First-principles data

According to r2SCAN+rVV10, Ca2PtAl (R3m) has a lightness in the CIE L*a*b* color space of 80, a redness (a*) of 6, a CIELAB yellow-blue coordinate b* of 4 and a C*ab of 7.
At the r²SCAN level, gallium on the cadmium site (site 3 of 6) in Cd6ZnSTe6 (P1) (1 in every 12 substituted) shows an a of 4.520 Å, a b lattice parameter of 7.833 Å, a lattice parameter c of 13.54 Å, a ⟨d⟩ from the doped site to its 4 NNs of 2.765 Å and a volume change per atom of 0.008 %.
At the GGA-PBEsol level, TiSi3Ge4 (Pm) shows a lowest zone-center optical phonon frequency (negative if imaginary) of 54.49 cm^-1.
According to r2SCAN+rVV10 with HSE06 band edges, HfS3(001)/ThCu2P2(0001) has a ΔEv (HfS3 relative to ThCu2P2) of -0.84 eV and a ΔEc (HfS3 relative to ThCu2P2) of 0.75 eV.
According to r2SCAN+rVV10, the TbMg(100)/Ir3Si(001) interface has an ideal work of separation (W_sep) of 4.78 J/m^2, a shortest nearest-neighbor distance across the interface of 2.75 Å and a ΔΦ (TbMg relative to Ir3Si) of -2.43 eV.
According to HSE06+D3, BaSiAs2 (I-42d) has an atomic volume of 25 Å³ per atom.
At the HSE level, the (10-1) Ba2Cu2ThS5 surface (C2/m) (outermost layer a half-occupied layer of Cu, subsurface S and S, from the bulk band edges) shows a surface electron affinity of 3.7 eV.
According to r²SCAN, MgYCo4 (F-43m) has an electronic density of states near the Fermi level (within about 0.2 eV) of 1.049 states/eV per atom, a spin polarization P close to the Fermi level of -62.61 %, a C11 of 75.88 GPa, a C12 of 143.0 GPa, a C44 of -10.56 GPa and a maximum local spin moment of 1.700 μB. Experimentally, it has an ordered moment of 1 μB (for Co, spontaneous magnetization per Co atom).
At the dielectric-dependent PBE0 level, the Zr0.7Mg0.3O1.7/1L-WS2 heterojunction (remark: a learned potential made the glass; this method failed its lab check) shows a calculated band gap of the dielectric of 5.718 eV.
At the GGA-PBEsol level, the (010) MgY3Pd2CuAl2 surface (Amm2) (6.2 Å thick layer) shows a specific surface energy of 1.5 J/m^2.
At the r²SCAN level, Lu(SeO3)Cl (Pnma) shows an atomic volume of 18 Å³ per atom.
At the r²SCAN level, the Mössbauer hyperfine parameters of 193Ir in ScIr2Zn (P4/mmm) shows a δ(Ir) relative to metallic Ir of -0.08 mm/s.